{"compound": "ZrAuAl2", "space_group": "P4/mmm", "method": "r2SCAN meta-GGA", "remark": "with spin-orbit coupling", "formation energy with respect to competing phases [meV/atom]": 45}
{"compound": "ordered In0.6Ga0.4N", "space_group": "Imm2", "system": "neutral gallium-on-indium antisite (site 1 of 2), 30-atom supercell, referenced to the pure elements", "method": "vdW-DF2", "remark": "doubtful: it includes the strain energy of another functional's geometry", "formation energy E_f [eV]": -1.80}
{"compound": "Zr5Ge2Bi2", "space_group": "Cmce", "method": "r2SCAN meta-GGA", "reflection dip wavelength λ_dip [nm]": 440, "reflectance at the dip minimum [%]": 40}
{"compound": "TiF", "space_group": "R-3m", "method": "r²SCAN+U+rVV10", "titanium 3d occupation number per atom": 2.6, "mean energy of the filled titanium 3d states measured from the Fermi level [eV]": -2.00, "fluorine 2p occupation number per atom": 5.6, "mean energy of the filled fluorine 2p states measured from the Fermi level [eV]": -7.90}
{"compound": "SiGe4", "space_group": "R-3m", "system": "at 4.5 GPa", "method": "GFN1-xTB (tight binding)", "remark": "doubtful: the gap is so narrow that the bands may be crossed or inverted", "calculated lowest direct bandgap [eV]": 0.049, "measured": "Si0.2Ge0.8 (hexagonal (lonsdaleite, 2H) random alloy, P63/mmc): band gap 0.57 eV (nanostructure, 4 K, photoluminescence)"}
{"compound": "Rb3ZrS3", "space_group": "C2/m", "method": "r²SCAN+rVV10", "average volume of rubidium atoms by Bader partitioning [Å³]": 30.2, "average volume of zirconium atoms by Bader partitioning [Å³]": 18.7, "average volume of sulfur atoms by Bader partitioning [Å³]": 40.7}
{"compound": "BaLa2PdO5", "space_group": "P4/mbm", "system": "T = 300 K", "method": "r2SCAN meta-GGA", "phonon thermal conductivity along the a axis [W/mK]": 2.6, "lattice contribution to the b-axis thermal conductivity [W/mK]": 2.6, "lattice thermal conductivity along [001] [W/mK]": 2.6}
{"compound": "Ba2Au4GaSi3", "space_group": "P-4m2", "method": "r2SCAN meta-GGA", "gallium 4p occupation number per atom": 2.4, "mean energy of the filled gallium 4p states measured from the Fermi level [eV]": -3.26, "silicon 3p occupation number per atom": 3.2, "mean energy of the filled silicon 3p states measured from the Fermi level [eV]": -3.06}
{"compound": "ordered Mo2Si0.25Ge0.75", "space_group": "P422", "method": "DFT (PBEsol)", "electronic density of states near the Fermi level (within about 0.4 eV) [states/eV per atom]": 0.803}
{"compound": "CdS", "space_group": "F-43m", "system": "temperature: 300", "method": "Boltzmann equation in PET-MAD, on a structure that the potential relaxed and DFT didn't", "direction-averaged lattice thermal conductivity at 300 K from the phonon BTE with a machine-learning interatomic potential [W/mK]": 14.21, "BTE-calculated κ_latt in the direction of easiest heat flow at 300 K (ML interatomic potential) [W/mK]": 14.21, "Boltzmann-transport lattice thermal conductivity κ_l along the poorest-conducting direction at 300 K from a machine-learned force field [W/mK]": 14.21, "MLIP-based Boltzmann-transport lattice thermal conductivity anisotropy (highest/lowest direction) at 300 K": 1.00, "mean phonon thermal conductivity κ_ph at 300 K for isotopically pure material (Boltzmann transport, machine-learned force field) [W/mK]": 14.93, "MLIP-BTE average phonon linewidth normalized by frequency at 300 K [%]": 1.02, "measured": "CdS (P63mc): thermal conductivity 15.91 W/(m K) (298 K)"}
{"compound": "Ag2O3", "space_group": "Fdd2", "system": "interstitial Ag", "method": "r²SCAN with HSE06 band edges", "(2+/1+) level relative to the valence band maximum [eV]": 1.47, "(2+/1+) level's depth below the conduction band minimum [eV]": 0.28}
{"compound": "CaCdLaAg", "space_group": "P4mm", "method": "HSE06 hybrid DFT", "bulk modulus K [GPa]": 37}
{"compound": "PbAl2ZrO6", "space_group": "P4/mmm", "method": "MACE-MPA-0 (machine-learned potential)", "shear modulus (VRH average) [GPa]": 111.2, "isotropic Young's modulus in the Voigt–Reuss–Hill (VRH) scheme [GPa]": 274.1, "second-order elastic constant C11 [GPa]": 297.2, "second-order elastic constant C12 [GPa]": 133.1, "second-order elastic constant C13 [GPa]": 103.2, "second-order elastic constant C33 [GPa]": 270.7}
{"compound": "R-3m B13C2(01-12) on Pmmn Ag3Sn(001)", "method": "r²SCAN+rVV10", "work of separation [J/m^2]": 2.05, "minimum atom–atom distance between film and substrate [Å]": 2.15, "Φ(B13C2) − Φ(Ag3Sn) [eV]": 0.340}
{"compound": "Ti5Pd6Al", "space_group": "Immm", "method": "r2SCAN meta-GGA", "calculated bandgap energy [eV]": 0.00}
{"compound": "NbV5Mo4", "space_group": "P4/mmm", "method": "r2SCAN meta-GGA", "unscreened plasma frequency [eV]": 6.29, "square root of the mean-square Fermi velocity [×10⁵ m/s]": 4.90, "λ × ρ_0 [×10⁻¹⁶ Ω m²]": 6.80, "plasma frequency along the direction where it is lowest [eV]": 5.07, "Drude plasma energy (maximum over directions) [eV]": 6.82, "figure of merit ρλ along the optimal transport axis [×10⁻¹⁶ Ω m²]": 5.73}
{"compound": "Tl3TaSeS3", "space_group": "R3m", "method": "r²SCAN shifted to the HSE06 gap + spin-orbit coupling", "long-wavelength limit of the optical refractive index n_∞": 2.70, "high-frequency relative permittivity": 7.27, "n at 589 nm": 3.00, "long-wavelength birefringence": 0.037, "birefringence (λ = 589 nm)": 0.045, "direct absorption edge (α = 1 μm⁻¹) [eV]": 2.56}
{"compound": "In2AlNSb2", "space_group": "I-4m2", "method": "DFT (PBEsol)", "electronic density of states near the Fermi level (within about 0.2 eV) [states/eV per atom]": 0.317}
{"compound": "NdRhSi2", "space_group": "Cmcm", "method": "r2SCAN meta-GGA", "reflectivity (450 nm) [%]": 42, "reflectivity (550 nm) [%]": 47, "reflectivity (633 nm) [%]": 46, "reflectivity (650 nm) [%]": 46}
{"compound": "AgGa2PSe2", "space_group": "I-4m2", "system": "+1% biaxial strain in (001), no Poisson relaxation", "method": "r2SCAN meta-GGA", "total energy per atom referenced to zero strain [meV/atom]": 1.868, "⟨σ_∥⟩ (tension positive) [GPa]": 1.372}
{"compound": "Li2AgP2O7", "space_group": "C2/c", "method": "r2SCAN meta-GGA", "silver 4d occupation number per atom": 9.4, "normalized first moment of the occupied Ag 4d projected density of states about the VBM [eV]": -3.11, "phosphorus 3p occupation number per atom": 1.1, "normalized first moment of the occupied P 3p projected density of states about the VBM [eV]": -5.80, "oxygen 2p occupation number per atom": 5.1, "normalized first moment of the occupied O 2p projected density of states about the VBM [eV]": -3.52}
{"compound": "Ti5Mn4Rh", "space_group": "P4/mmm", "method": "r2SCAN meta-GGA", "unscreened plasma frequency [eV]": 3.36, "square root of the mean-square Fermi velocity [×10⁵ m/s]": 2.93, "λ × ρ_0 [×10⁻¹⁶ Ω m²]": 14.5, "plasma frequency along the direction where it is lowest [eV]": 1.59, "Drude plasma energy (maximum over directions) [eV]": 3.95, "figure of merit ρλ along the optimal transport axis [×10⁻¹⁶ Ω m²]": 10.4}
{"compound": "Hf2Si(001)/CaS(100) stack", "method": "r²SCAN+rVV10", "minimum atom–atom distance between film and substrate [Å]": 2.80, "interfacial dipole energy [eV]": 2.42}
{"compound": "La3ScPt4", "space_group": "P4/mmm", "method": "DFT (PBEsol)", "second-order elastic constant C44 [GPa]": 18.41, "isotropic Poisson ratio (VRH)": 0.403, "polycrystalline longitudinal elastic wave velocity v_l [km/s]": 3.375, "speed of sound (shear waves, polycrystal) [km/s]": 1.362, "Debye temperature from elastic wave velocities [K]": 164.6}